Indium (In)
First ionisation energy: 558 kJ/mol

Tin (Sn)
First ionisation energy: 709 kJ/mol

Antimony (Sb)
First ionisation energy: 831 kJ/mol

Tellurium (Te)
First ionisation energy: 869 kJ/mol

Iodine (I)
First ionisation energy: 1008 kJ/mol

Xenon (Xe)
First ionisation energy: 1170 kJ/mol